With r²SCAN+rVV10, we obtain for NaAgTe (Pnma) a magnetic moment of 0.00 μB/atom.
Calculations on YSc3Ge2C (P4/mmm) with r²SCAN yield a formation energy of -0.94 eV/atom.
With GGA-PBEsol, we obtain for Ti2AlC MAX phase (P63/mmc) a lattice constant a of 3.038 Å, a lattice constant c of 13.63 Å, a density of 4.108 g/cm³, a mean distance to the nearest neighbour of 2.285 Å, a shortest distance from Ti to its first shell of neighbours of 2.090 Å and a longest distance from Ti to its first shell of neighbours of 2.090 Å. In experiments on it, a = 3.063, c = 13.645 Å (powder, X-ray diffraction) and the density is 4.11 g/cm³ (theoretical density from lattice parameters).
With HSE06@PBE, we obtain for delta-HAlO2 (Pmn21) a theoretical smallest direct gap of 7.979 eV.